| formula | symmetry | case | method | result | experiment |
|---|---|---|---|---|---|
| Zn2STe | P-4m2 | +3.6% biaxial strain in the (001) plane | Stillinger-Weber (force field) | total energy per atom referenced to zero strain 21.60 meV/atom; direction-averaged in-plane stress σ_ip (positive for tension) 3.662 GPa | - |
| orthorhombic LaMgNiIn3 | Cmcm, orthorhombic | - | r2SCAN | atomic volume 22.8 Å³/atom | - |
| monoclinic Na2CrCl4 | P2_1/c, monoclinic | - | r²SCAN+U fit to orders, Monte Carlo | T_N (fit to magnetic configurations) 6 K | Néel temperature = 8.5 K (give or take 0.5, from the heat capacity, on a polycrystal) |
| rhombohedral Li3In2 | R-3m, rhombohedral | - | PBEsol | atomic volume 18.4 Å³/atom | volume = 19.18 Å³/atom (diffraction) |